Simulation summary

formula & symmetry & system & functional & remark & result & measured \\
\hline
ordered Mg0.5Zn0.5O & Cmmm, No. 65 & nitrogen substituting for oxygen (NO) (site 3 of 4), on 1 of 12 sublattice sites & AM05 & doubtful: the moment doesn't fit the electron count, so bands are partly filled on this k-mesh & calculated maximum gap around the Fermi energy 1.607 eV; calculated ε(lowest unoccupied) − ε(highest occupied) 0.000 eV & Mg0.5Zn0.5O (alloy): band gap 4.5 eV (film) \\
CaP (calcium monophosphide) & P-62m, No. 189 & lead substituting for phosphorus (PbP) (site 1 of 2), on 1 of 18 sublattice sites & HSE06 & - & calculated maximum gap around the Fermi energy 0.470 eV & - \\
zinc-blende beryllium selenide & F-43m, No. 216 & carbon substituting for selenium (CSe), on 1 of 27 sublattice sites & MS1 & doubtful: the moment doesn't fit the electron count, so bands are partly filled on this k-mesh & calculated maximum gap around the Fermi energy 3.004 eV; calculated ε(lowest unoccupied) − ε(highest occupied) 0.000 eV & undoped BeSe (F-43m): band gap 4.0 eV \\
Mg5ZnO6 & R32 & B substituting for Zn, 1 in 4 & PBEsol & - & calculated maximum gap around the Fermi energy 2.757 eV; calculated ε(lowest unoccupied) − ε(highest occupied) 0.000 eV & - \\
In3Ga4As7 & P1 & - & HSE06 & - & calculated maximum gap around the Fermi energy 0.760 eV; calculated ε(lowest unoccupied) − ε(highest occupied) 0.760 eV & - \\
ordered ZnSe0.125Te0.875 & Cm, No. 8 & - & GW (G0W0@r²SCAN) & - & calculated maximum gap around the Fermi energy 2.094 eV; calculated ε(lowest unoccupied) − ε(highest occupied) 2.094 eV & - \\
BS2 (boron disulfide) & P21/c, No. 14 & - & HSE06+D3(BJ) & - & calculated maximum gap around the Fermi energy 3.211 eV; calculated ε(lowest unoccupied) − ε(highest occupied) 3.211 eV & - \\
Cu2HgSiS4 & Pmn21, No. 31 & - & DSH & - & calculated maximum gap around the Fermi energy 2.204 eV; calculated ε(lowest unoccupied) − ε(highest occupied) 2.204 eV & - \\
Ba3V2O8 & R-3m & - & MS1 & - & calculated maximum gap around the Fermi energy 4.337 eV; calculated ε(lowest unoccupied) − ε(highest occupied) 4.337 eV & optical gap 4.0 eV (rhombohedral, fundamental absorption boundary, optical absorption) \\
CaYAgS3 & C2/m, No. 12 & arsenic substituting for sulfur (AsS) (next to 4 Ag and 2 Y), on 1 of 18 sublattice sites & mBEEF & - & calculated maximum gap around the Fermi energy 0.692 eV; calculated ε(lowest unoccupied) − ε(highest occupied) 0.000 eV & - \\
Rb2ScInBr6 & R-3 & neutral In interstitial, 30-atom cell & HSE03 & - & calculated maximum gap around the Fermi energy 2.368 eV; calculated ε(lowest unoccupied) − ε(highest occupied) 0.617 eV; total spin moment m_s of the cell 1 μ_B; maximum local spin moment 0.214 μ_B & - \\
Ba2WO5 & Pnma, No. 62 & cesium substituting for barium (CsBa) (site 1 of 2), on 1 of 8 sublattice sites & HSE06 & - & calculated maximum gap around the Fermi energy 3.163 eV; calculated ε(lowest unoccupied) − ε(highest occupied) 0.729 eV; total spin moment m_s of the cell 1 μ_B; maximum local spin moment 0.291 μ_B & undoped Ba2WO5 (Pnma): band gap 3.9 eV (powder, UV-vis diffuse reflectance) \\
Na2Te3Mo3O16 & C2, No. 5 & - & HSE06 & - & calculated maximum gap around the Fermi energy 3.960 eV; calculated ε(lowest unoccupied) − ε(highest occupied) 3.960 eV & band gap 2.95 eV \\
Sr4SnO6 & R-3c, No. 167 & indium substituting for tin (InSn), on 1 of 4 sublattice sites & PBEsol & - & calculated maximum gap around the Fermi energy 3.132 eV; calculated ε(lowest unoccupied) − ε(highest occupied) 0.000 eV & - \\
K2TeSe3 & P21/c & As substituting for Se (site 3 of 3), 1 in 12 & HSE06 & - & calculated maximum gap around the Fermi energy 0.592 eV; calculated ε(lowest unoccupied) − ε(highest occupied) 0.000 eV & - \\
hexagonal YGaO3 & P63cm, No. 185 & rhodium substituting for gallium (RhGa), on 1 of 6 sublattice sites & r²SCAN+rVV10 & - & calculated maximum gap around the Fermi energy 0.898 eV; calculated ε(lowest unoccupied) − ε(highest occupied) 0.898 eV & - \\
Ag2CdGeS4 & Pmn21, No. 31 & bismuth substituting for cadmium (BiCd), on 1 of 4 sublattice sites & HSE06 & - & calculated maximum gap around the Fermi energy 0.930 eV; calculated ε(lowest unoccupied) − ε(highest occupied) 0.863 eV; total spin moment m_s of the cell 1 μ_B; maximum local spin moment 0.309 μ_B & undoped Ag2CdGeS4 (orthorhombic): band gap 2.32 eV \\
HfTiPt2Se8 & C2, No. 5 & - & HSE06+D3(BJ) & - & calculated maximum gap around the Fermi energy 1.047 eV; calculated ε(lowest unoccupied) − ε(highest occupied) 1.047 eV & - \\
CaSc2O4 (calcium scandate) & I41/amd, No. 141 & - & PBE0 & - & calculated maximum gap around the Fermi energy 6.300 eV; calculated ε(lowest unoccupied) − ε(highest occupied) 6.300 eV & - \\
ordered Ga0.875Al0.125P & Pm, No. 6 & neutral hydrogen interstitial (H_i), 32-atom simulation cell & r2SCAN & - & calculated maximum gap around the Fermi energy 0.913 eV; calculated ε(lowest unoccupied) − ε(highest occupied) 0.263 eV & - \\
K2MgC2O6 & R-3m, No. 166 & neutral magnesium vacancy (VMg), 44-atom simulation cell & r²SCAN+D4 & - & calculated maximum gap around the Fermi energy 5.161 eV; calculated ε(lowest unoccupied) − ε(highest occupied) 0.070 eV & - \\
cubic antiperovskite rubidium auride oxide & - & - & HISS+SOC & - & calculated maximum gap around the Fermi energy 1.392 eV; calculated ε(lowest unoccupied) − ε(highest occupied) 1.392 eV & - \\
Ge2Si5 & C2/m, No. 12 & aluminum substituting for silicon (AlSi) (site 3 of 5), on 1 of 30 sublattice sites & N12 & - & calculated maximum gap around the Fermi energy 0.623 eV; calculated ε(lowest unoccupied) − ε(highest occupied) 0.000 eV & - \\
ZrMoO4 & I41/amd, No. 141 & vanadium substituting for zirconium, on 1 of 4 sublattice sites & HSE06 & doubtful: the run may have ended in a false, metastable or unconverged electronic or spin state & calculated maximum gap around the Fermi energy 1.776 eV; calculated ε(lowest unoccupied) − ε(highest occupied) 0.000 eV; maximum local spin moment 1.768 μ_B & - \\